compound  symmetry  case  theory  remark  result  measured
ZnTaNbO6  P21212, no. 18  -  r2SCAN shifted to the HSE06 gap  -  threshold energy for direct absorption of 1 per micrometer 5.13 eV; calculated absorption onset energy minus bandgap 0.06 eV; threshold energy for direct absorption of 10 per micrometer 5.27 eV; absorption coefficient at 589 nm from direct transitions 0.00 per μm; η_max of an ideal 0.5 μm thick solar cell (direct transitions only) 0.0 %  -
Li3RhNp2Se6  C2/m  -  DFT-r2SCAN  -  volume 22.4 Å³ per atom  -
ordered Mg0.25Hg0.125Zn0.625Se  P3m1, no. 156  +1.5% uniaxial strain along [11-20]  DFT-HSE06  -  lowest optical phonon frequency at Γ (imaginary shown as negative) 18.73 cm⁻¹  -
Nb3Co8Zn  R3m, no. 160  -  DFT-r2SCAN  -  ⟨V_Bader⟩(Nb) 14.1 Å^3; ⟨V_Bader⟩(Co) 12.2 Å^3; ⟨V_Bader⟩(Zn) 12.8 Å^3  -
Zn2SeTe  P4/mmm  -  DFT-PBEsol  -  volume 20.6 Å³ per atom  -
Cs7Mo3O13  P21/m, no. 11  -  r2SCAN+U  -  ΔH_f -2.08 eV per atom  -
Sc2Co5ZnB2  P4/mbm, no. 127  -  DFT-r2SCAN  -  principal EFG component V_zz at the Sc site 3.00 ×10²¹ V/m²; Sc-site field-gradient asymmetry parameter 0.93; Sc NQCC (absolute value) 15.9 MHz; highest pure quadrupole resonance frequency of scandium 3.10 MHz; principal EFG component V_zz at the Zn site 1.62 ×10²¹ V/m²; Zn-site field-gradient asymmetry parameter 0.11  -
Na2CN2  C2/m  -  DFT-r2SCAN  -  modulus of rigidity (G) 24.0 GPa; Young's modulus of elasticity 61.5 GPa; transverse contraction ratio 0.28; mass density 2.24 g/cc; hydrostatic bulk modulus 45.4 GPa; elastic anisotropy (universal index) 2.1  -
CaPdO2  Cmcm  -  a learned potential, on a structure that the potential relaxed and DFT didn't  -  MLIP-relaxed volume (no DFT relaxation) 14.15 Å³ per atom; formation energy from a machine-learning potential on its own relaxed structure without DFT relaxation -1.924 eV per atom; MLIP energy above competing phases (MLIP-relaxed structure, no DFT relaxation) 77 meV per atom  -
Ba2CaPd3O6  Fmmm, no. 69  antisite Pd on the Ca sublattice (PdCa), in the growth that favours it most  r2SCAN with HSE06 band edges  -  E_f(q = +1, E_F = E_VBM) 0.79 eV; E_f(q = 0, E_F = E_VBM) 1.47 eV; E_f(q = -1, E_F = E_VBM) 3.04 eV; E_f(q = -2, E_F = E_VBM) 5.41 eV  -
Ni2AlSi  P4/mmm  -  DFT-r2SCAN  -  lightness (L*) 78; redness (a*) -1; CIELAB yellow-blue coordinate b* 1; CIELAB chroma C* 1  -
K3Sr2PuO6  C2/m, no. 12  -  DFT-r2SCAN  -  Pu–O nearest-neighbor distance 2.17 Å; Sr–O nearest-neighbor distance 2.53 Å; K–O nearest-neighbor distance 2.72 Å  -
AlN  P42/mnm  Ti on Al's site  r2SCAN with HSE06 band edges  -  FWHM at room temperature of the luminescence from hole capture by a centre of charge 0 0.65 eV  -
NiAs-type MgTe(10-10) surface  -  terminated by Te over 2 Mg  r2SCAN+rVV10  -  E_surf 0.62 J/m^2  -
CaBe2Ge2-type NdIr2Si2  -  -  DFT-r2SCAN  -  small-sphere absorption in water over the 400–700 nm range 17 μm²/μm³; small-sphere absorption in water over the 700–1350 nm range 6.1 μm²/μm³  -
Cs2CdGe3S8  P212121, no. 19  -  DFT-PBE  -  ΔH_f -0.72 eV per atom  -
C3Bi2Se2  P-3m1  -  DFT-r2SCAN  -  volume 22.4 Å³ per atom  -
amorphous silicon tantalum oxynitride (Si0.57Ta0.43O1.225N0.66)  -  -  DFT-r2SCAN  a learned potential made the glass  ΔE_form -2.142 eV per atom  -
ordered Mg0.5Cd0.5Se0.5Te0.5  R3m, no. 160  -  DFT-HSE06  -  calculated band-gap energy 1.81 eV  -
Na2NiCl2F2  C2/m  -  r2SCAN+U  -  average QTAIM charge of Na 0.90 e; average QTAIM charge of Ni 1.32 e; average QTAIM charge of Cl -0.73 e; average QTAIM charge of F -0.83 e  -
Pb3ZrTi2O9  Cm, no. 8  -  DFT-r2SCAN  signs depend on the cell's orientation  23 component of the linear electro-optic tensor r 9.29 pm/V; 51 component of the linear electro-optic tensor r -8.25 pm/V; 21 component of the linear electro-optic tensor r -5.09 pm/V; 31 component of the linear electro-optic tensor r 1.58 pm/V  -
NiRhP  P-62m, no. 189  -  DFT-r2SCAN  -  density of electronic states at ε_F 0.42 per eV per atom  -
AuAgCu2  I4/mmm, no. 139  -  DFT-HSE06  doubtful: it includes the strain energy of another functional's geometry  ΔH_f -0.02 eV per atom  -
RbK2Bi(11-20) surface  P-6m2, no. 187  9.3 Å film  DFT-r2SCAN  -  surface electron affinity 2.62 eV  -
CaGdAgS3  C2/m, no. 12  -  r2SCAN shifted to the HSE06 gap  -  refractive index in the long-wavelength limit 2.49; optical dielectric constant 6.21; n(589 nm) 2.69; Δn(λ → ∞) 0.032; birefringence Δn at 589 nm 0.051; threshold energy for direct absorption of 1 per micrometer 2.43 eV  -
Pd5In2Ge  Pbam, no. 55  -  DFT-r2SCAN  -  unscreened plasma frequency 4.31 eV; root mean square (RMS) electron velocity on the Fermi surface 5.82 ×10⁵ m/s; ρ_0λ product 16.1 ×10⁻¹⁶ Ω m²; minimum plasma energy ħω_p 3.80 eV; maximum plasma frequency 4.98 eV; best-axis ρλ 12.4 ×10⁻¹⁶ Ω m²  -
Ca2V2O7  P-1, no. 2  -  DFT-HSE06  -  ΔH_f -2.86 eV per atom  formation enthalpy -3083 kJ/mol (298 K, Kubaschewski's thermochemical tables)
Sc3AsN  Cmcm  -  DFT-r2SCAN  -  44 component of the elastic stiffness tensor in Voigt notation 88.4 GPa; 55 component of the elastic stiffness tensor in Voigt notation 95.3 GPa; 66 component of the elastic stiffness tensor in Voigt notation 91.5 GPa  -
PbCrO(BO3)  Pnma  -  DFT-HSE06  -  calculated band-gap energy 3.40 eV  -
CrGa2  P4/mmm  -  DFT-r2SCAN  -  Cr-3d N(E_F) per eV per Cr atom 0.86; Ga-4s N(E_F) per eV per Ga atom 0.071; Ga-4p N(E_F) per eV per Ga atom 0.23  -
Y3IrPdAgIn3  P3, no. 143  Mg substituting for In (MgIn), 1 in 9  r2SCAN+SOC  -  density of electronic states g(E) within roughly 0.4 eV on either side of the Fermi level 0.521 states/eV per atom  -
MnSeO4  Cmcm, no. 63  -  r2SCAN+U  -  bulk modulus B_0 62 GPa  -